{"formula": "Cu2MgGeSe4", "sg": "I-42m", "case": "under uniaxial strain of +1.5% in the [001] direction", "xc": "evGW0@r2SCAN", "theoretical energy band gap [eV]": 0.89}
{"formula": "Bi2SeS2", "sg": "R-3m", "xc": "HSE", "theoretical energy band gap [eV]": 1.35}
{"formula": "orthorhombic lanthanum indate", "sg": "Pnma", "case": "using the r²SCAN-relaxed structure", "xc": "QSGW", "theoretical energy band gap [eV]": 5.85}
{"formula": "NbTa3Sr2Rb4O14", "sg": "Amm2", "xc": "HSE", "theoretical energy band gap [eV]": 3.25}
{"formula": "In8PAs7", "sg": "R3m", "xc": "PBE0", "theoretical energy band gap [eV]": 0.93}
{"formula": "IrRh14Mg", "sg": "P4/mmm", "xc": "r²SCAN", "theoretical energy band gap [eV]": 0.00}
{"formula": "Ru0.133In0.867Sb", "sg": "F-43m", "case": "random-alloy phase", "xc": "HSE", "theoretical energy band gap [eV]": 0.31}
{"formula": "sodium bismuth sulfide (NaBiS2)", "sg": "Pm", "xc": "B1WC", "remark": "doubtful", "theoretical energy band gap [eV]": 0.83, "experiment": "NaBiS2 (alloy, Fm-3m): band gap 1.4 eV (nanostructure, optical absorption)"}